Computed values

* Bi2Ge3O9 (space group P6_3/m), -3.6% biaxial strain parallel to (11-20): HSE06+D3(BJ) calculated minimum direct band gap 4.449 eV
* LiN3 (space group C2/m): PBE0 K_0 35 GPa [experiment: bulk modulus = 19.1 GPa (equation of state)]
* SnMnS3 (space group P2_1/m), at the lattice parameters of CoMnS3: HSE net spin moment 0.04 μB/atom
* HfPd12Sn3 (space group P4/mmm): r²SCAN Hf-site V_zz 1.54 ×10²¹ V/m², Hf-site field-gradient asymmetry parameter 0.00, magnitude of C_Q(Hf) 125 MHz, highest NQR transition frequency for Hf 26.9 MHz
* Zr8Co2IrPt (space group P422), 1:1 superlattice: GGA-PBEsol volume 18.6 Å^3/atom
* P3m1 CuScS2(11-20) on P63/mmc MoSe2(0001): r2SCAN+rVV10 with HSE06 band edges valence-band edge of CuScS2 above that of MoSe2 0.118 eV, conduction-band edge of CuScS2 above that of MoSe2 0.566 eV
* Cd4MgPbSe4Te2 (space group Pmm2), under 3 GPa: HSE calculated band gap 1.60 eV
* Zr6P2O (space group C2/m): r²SCAN stiffness coefficient c44 98.8 GPa, stiffness coefficient c55 84.2 GPa, stiffness coefficient c66 93.4 GPa, stiffness coefficient c15 -4.6 GPa, stiffness coefficient c25 6.6 GPa, stiffness coefficient c35 -13.5 GPa
* GaSeF (space group Pnnm): r2SCAN and r2SCAN+rVV10 ε_s 9.6
* LiCmO2 (space group P2_1/c): r²SCAN formation energy relative to the convex hull 0.0 meV atom⁻¹, energy of cohesion 5.70 eV/atom, density ρ 9.84 g/cm^3, M_tot 0.00 μB per formula unit, formation energy with SOC -2.923 eV/atom
* Th2Ag (space group I4/mcm): r²SCAN ⟨V_Bader⟩(Th) 30.1 Å³, ⟨V_Bader⟩(Ag) 23.8 Å³
* P4/mmm Ba2Nb5O9(001) on Immm CsS(101): r2SCAN+rVV10 (remark: this method failed a lab check: work of separation) W_sep 0.831 J m-2
* Ti2Si (space group Pnma): r²SCAN minimum Ti–Si interatomic distance 2.54 Å
* Ca2RhCuGa (space group Imm2): r²SCAN optical reflectivity R at 450 nm 50 %, optical reflectivity R at 550 nm 54 %, optical reflectivity R at 633 nm 52 %, optical reflectivity R at 650 nm 53 %
* Eu3Bi2 (space group P-3m1): HSE12s (remark: without LO-TO splitting) highest optical phonon frequency at Γ 100 1/cm
* CaAlTiN3 (space group Cc), (110) surface plane: r²SCAN (remark: may be polar) γ_surf 1.66 J m-2
* Sr4Sb2O (space group I4mm), -2% [001] uniaxial strain: MN12-SX calculated minimum direct band gap 1.732 eV
* Ba2CoB6O12 (space group R-3): r2SCAN+U calculated band gap 3.89 eV
* Cs4Nb3Si4O17 (space group C2/m): r²SCAN formation energy relative to the convex hull 7 meV atom⁻¹, energy of cohesion 6.01 eV/atom, density ρ 4.55 g/cm^3
* Hf3PtS3Se5 (space group P3m1), -2% biaxial strain parallel to (0001): HISS+SOC calculated band gap 0.47 eV
* CeCd3As3 (space group Cmcm): r2SCAN+rVV10 shifted to the HSE06 gap calculated blueshift of the absorption onset from the bandgap 0.04 eV, direct optical absorption onset E_onset at 10 μm⁻¹ 1.98 eV, absorption coefficient at 589 nm from direct transitions 14 per μm, ideal solar cell efficiency η (thickness L = 0.5 μm, direct absorption) 31.6 %
* cubic Ba2BiSbO6, hole carriers: HSE06 + SOC Seebeck coefficient at 600 K and a carrier concentration of 1e+18 cm⁻³ 681 uV/K, Seebeck coefficient at 600 K and a carrier concentration of 1e+19 cm⁻³ 483 uV/K, Seebeck coefficient at 600 K and a carrier concentration of 1e+20 cm⁻³ 286 uV/K, Seebeck coefficient at 600 K and a carrier concentration of 1e+21 cm⁻³ 99 uV/K
* zinc-blende AlP (space group F-43m): HSE calculated smallest direct band-gap energy E_g,dir 4.16 eV [experiment: smallest direct gap = 3.62 eV (zincblende, 298 K)]
* TlFeCl4 (space group P21/m): r2SCAN+U+rVV10 E_f -1.10 eV/atom
* Co4HfNbSi4 (space group Cmmm): r²SCAN volume 12.8 Å^3/atom
* Ni4Cu2Si7 (space group C2/m): r²SCAN stiffness coefficient c11 244 GPa, stiffness coefficient c12 89.5 GPa, stiffness coefficient c13 114 GPa, stiffness coefficient c22 321 GPa, stiffness coefficient c23 112 GPa, stiffness coefficient c33 287 GPa
* MgHfPt (space group Pnma): r²SCAN ε_1 at 633 nm 0.14, dielectric loss factor ε″ at 633 nm wavelength 12
* Ra2NpPuO6 (space group Fm-3m): r²SCAN net spin moment 0.00 μB/atom
* TaCrB (space group Pnma): r²SCAN optical reflectivity R at 450 nm 52 %, optical reflectivity R at 550 nm 53 %, optical reflectivity R at 633 nm 53 %, optical reflectivity R at 650 nm 53 %
* ordered Rb1.5K0.5AuSb (space group Pm): r2SCAN+rVV10 formation energy relative to the convex hull 3 meV atom⁻¹, energy of cohesion 2.65 eV/atom, density ρ 5.43 g/cm^3, formation energy with SOC -0.568 eV/atom
* V2MoMn3B4 (space group Amm2): r²SCAN logarithmic volume derivative of the magnetic moment 2.38, bulk modulus −V(∂P/∂V) 228 GPa
* MgZrF6 (space group R-3): HSE volume 15.9 Å^3/atom